CdCN2 (R-3m), +1.6% biaxial strain in the (11-20) plane, other dimensions held; DD-RSH-CAM; theoretical lowest direct band-gap energy E_dir: 4.296 eV
C9H7N5 (#2), at a pressure of 4.5 GPa; DFT-PBEsol; theoretical lowest direct band-gap energy E_dir: 3.414 eV
ordered Ga0.75Al0.25Sb0.5As0.5 (#42); hybrid DFT (HSE06); theoretical lowest direct band-gap energy E_dir: 0.826 eV; hole effective mass mh* harmonically averaged over directions: 0.127 m_e; G_VRH: 39.34 GPa; VRH Young's modulus: 97.43 GPa; Hill-averaged Poisson ratio: 0.238; empirically estimated Vickers hardness: 5.941 GPa
Ga2BP3 (#156); hybrid DFT (HSE06); theoretical lowest direct band-gap energy E_dir: 1.645 eV; hole effective mass mh* harmonically averaged over directions: 0.252 m_e
Cu2CdSiS2Te2 (Fmm2), (110) surface, 8.6 Å film; HSEsol; theoretical lowest direct band-gap energy E_dir: 1.246 eV
Ta2AlLuO8 (#3); DFT-PBEsol; theoretical lowest direct band-gap energy E_dir: 3.858 eV
HfNI (#129), at the lattice parameters of ThNI; HSE06+D3(BJ); theoretical lowest direct band-gap energy E_dir: 1.968 eV
spinel ZnGa2O4 (Fd-3m); DFT-PBEsol; theoretical lowest direct band-gap energy E_dir: 2.664 eV
MoMgO4 (#15); DFT (LDA); theoretical lowest direct band-gap energy E_dir: 2.605 eV [measured: MoMgO4 (C2/m): band gap 4.97 eV (single crystal, optical absorption edge)]
GaKO2 (#194); hybrid DFT (HSE06); theoretical lowest direct band-gap energy E_dir: 5.190 eV
B4NAs2Bi (#82); hybrid DFT (HSE06); theoretical lowest direct band-gap energy E_dir: 1.156 eV; hole effective mass mh* harmonically averaged over directions: 0.307 m_e
GeIBr2 (#12), at a pressure of 3 GPa; GW (G₀W₀@r2SCAN); theoretical lowest direct band-gap energy E_dir: 4.213 eV
PbLi2O3 (#15), (010) facet, 9.3 Å thick layer; hybrid DFT (HSE06); theoretical lowest direct band-gap energy E_dir: 2.871 eV
Cd3BeS4 (#215), -0.5% biaxial strain parallel to (001); TASK; theoretical lowest direct band-gap energy E_dir: 3.197 eV
ordered Sn0.2Ge0.4Si0.4 (#160); r2SCAN-L (remark: doubtful: the gap is so narrow that the bands may be crossed or inverted); theoretical lowest direct band-gap energy E_dir: 0.076 eV
Na4TlI5 (Immm), (010) surface, 13.2 Å film; hybrid DFT (HSE06); theoretical lowest direct band-gap energy E_dir: 4.226 eV
ordered WSe1.5Te0.5 (#156), +3% biaxial strain parallel to (0001); HLE16; theoretical lowest direct band-gap energy E_dir: 0.532 eV
CdMg3Te4 (Pmm2); hybrid DFT (HSE06); theoretical lowest direct band-gap energy E_dir: 2.715 eV [measured: CdMg3Te4 (alloy, F-43m): band gap 2.8 eV (film)]
cubic CsCdCl3 (Pm-3m); LDA (VWN); theoretical lowest direct band-gap energy E_dir: 1.952 eV [measured: CsCdCl3 (P63/mmc): optical gap 4.75 eV (optical absorption)]
Sn2TiO6 (#162); hybrid DFT (HSE06); theoretical lowest direct band-gap energy E_dir: 4.204 eV
Hg3Cd4S6Se (#160); hybrid DFT (HSE06); theoretical lowest direct band-gap energy E_dir: 0.668 eV
Al2GaScO6 (#164), uniaxial strain ε = +1.5% along [0001]; PBE0; theoretical lowest direct band-gap energy E_dir: 5.917 eV
SnO (#31), -1% biaxial strain parallel to (100); RS-DDH; theoretical lowest direct band-gap energy E_dir: 2.783 eV [measured: unstrained SnO (P4/nmm): smallest direct gap 2.5 eV]
NbCs2RbO4 (#121); DD-r2SCANH; theoretical lowest direct band-gap energy E_dir: 6.687 eV
Al3ScC3 (#194); evGW@r2SCAN; theoretical lowest direct band-gap energy E_dir: 2.649 eV
KHO (#14), (010) facet, 5.9 Å thick layer; HSEsol; theoretical lowest direct band-gap energy E_dir: 4.266 eV
CaZrO3 (R-3c); hybrid DFT (HSE06) (remark: doubtful: two programs disagree under PBEsol); theoretical lowest direct band-gap energy E_dir: 5.563 eV
RhHfLiGe (#216); hybrid DFT (HSE06); theoretical lowest direct band-gap energy E_dir: 2.520 eV; hole effective mass mh* harmonically averaged over directions: 0.512 m_e
GaSeBr7 (Pc), +1% uniaxial strain along [100]; PBEsol0; theoretical lowest direct band-gap energy E_dir: 3.872 eV
NaAg2ScCl6 (R-3), +1% uniaxial strain along [1-100]; hybrid DFT (HSE06) (remark: doubtful: the cell may not be fully relaxed); theoretical lowest direct band-gap energy E_dir: 4.780 eV; elastic strain energy: 0.059 meV atom⁻¹
rock-salt MgTe; WC+SOC; theoretical lowest direct band-gap energy E_dir: 1.848 eV [measured: MgTe (F-43m): band gap 3.5 eV (quoted in the Experimental column of Table 1)]
ordered Zr0.75Ti0.25O2 (#215), -2.4% biaxial strain parallel to (001); MN15-L; theoretical lowest direct band-gap energy E_dir: 4.535 eV